Calculated properties

MACE-MPA-0 (machine-learned potential) run on Sr2Y2CuAgSe6 (Amm2) finished: atomic volume = 25.5 Å³ per atom
PBEsol run on BaSb₃ (P2₁/c, no. 14) finished: atomic volume = 34.7 Å³ per atom
r²SCAN+D3(BJ) run on B19 IrW (Pmma, no. 51) finished: atomic volume = 14.7 Å³ per atom [lab value: volume 14.78 Å³/atom (diffraction)]
r2SCAN run on Ga₃InRh (P1, no. 1) finished: atomic volume = 19.4 Å³ per atom
SevenNet-l3i5 (machine-learned potential) run on AlAgTa₂ (I4/mmm, no. 139) finished: atomic volume = 17.2 Å³ per atom
r2SCAN run on Zn₄Ir₂Ca (I4/mmm, no. 139) finished: atomic volume = 15.6 Å³ per atom
r²SCAN+rVV10 run on LiNH₃Cl (Cmc2₁, no. 36) finished: atomic volume = 11.4 Å³ per atom
r2SCAN run on MgSr₂TeO₆ (R3̄, no. 148) finished: atomic volume = 12.4 Å³ per atom